* intermetallic Pt₂SnBi (P6̄m2): isotropic Eliashberg theory in r²SCAN superconducting temperature by isotropic Eliashberg theory 0.3 K
* aluminum titanium tantalum oxide (AlTiTaO₆) (P4₂nm): DFT-r2SCAN distance to the next valence band 0.31 eV
* intermetallic ScMg₅Ag₄ (P4/mmm): DFT-r2SCAN volume 19.1 Å³/atom
* Al4SbPBi2 (I-4): MACE-MPA-0 (machine-learned potential) elastic constant C44 29.78 GPa, Poisson's ratio (Hill average) 0.316, longitudinal speed of sound in a polycrystal 4.107 km/s, transverse speed of sound in a polycrystal 2.130 km/s, elastic Debye temperature 232.0 K
* BiGa2RuO8 (Cmmm): DFT-r2SCAN rms displacement along one axis at 298 K (Bi) 0.059 Å, rms displacement along one axis at 298 K (Ga) 0.065 Å, rms displacement along one axis at 298 K (Ru) 0.050 Å, rms displacement along one axis at 298 K (O) 0.075 Å
* Co₂P₃O₁₀ (C2/c): r²SCAN+U formation energy -2.07 eV/atom
* C18H12N4 (P-1): r²SCAN+rVV10 calculated band gap 1.62 eV
* gallium zirconium selenide (GaZrSe) (I4/mmm): DFT-r2SCAN unscreened plasma energy of free electrons 4.52 eV, least unscreened plasma energy over polarisations 2.39 eV, lowest plasmon 18.59 eV, sunlight absorbed by an opaque piece 52 %, daylight through a 10 nm film 31 %, width of hyperbolic range 0.32 eV
* intermetallic SmIrIn₂ (Cmcm): DFT-r2SCAN plasma energy (a) 4.1 eV, plasma energy (b) 3.7 eV, plasma energy (c) 4.5 eV
* C₁₄H₁₂ClNO₂ (P1̄): r²SCAN+rVV10 quadrupole coupling size (Cl) 68.4 MHz, highest NQR line (Cl) 34.3 MHz
* A15 V₃Si (Pm3̄n), under uniaxial strain of -2% in the [110] direction: r²SCAN+D3(BJ)-ATM volume 12.6 Å³/atom [measured: unstrained V3Si (Pm-3n): volume = 13.30 Å³/atom (diffraction)]
* Pnma SrZrO3(001) on Amm2 BaTiO3(010), fit 3: r²SCAN+rVV10 with HSE06 band edges valence offset (film less substrate) -0.238 eV, conduction offset (film less substrate) 1.55 eV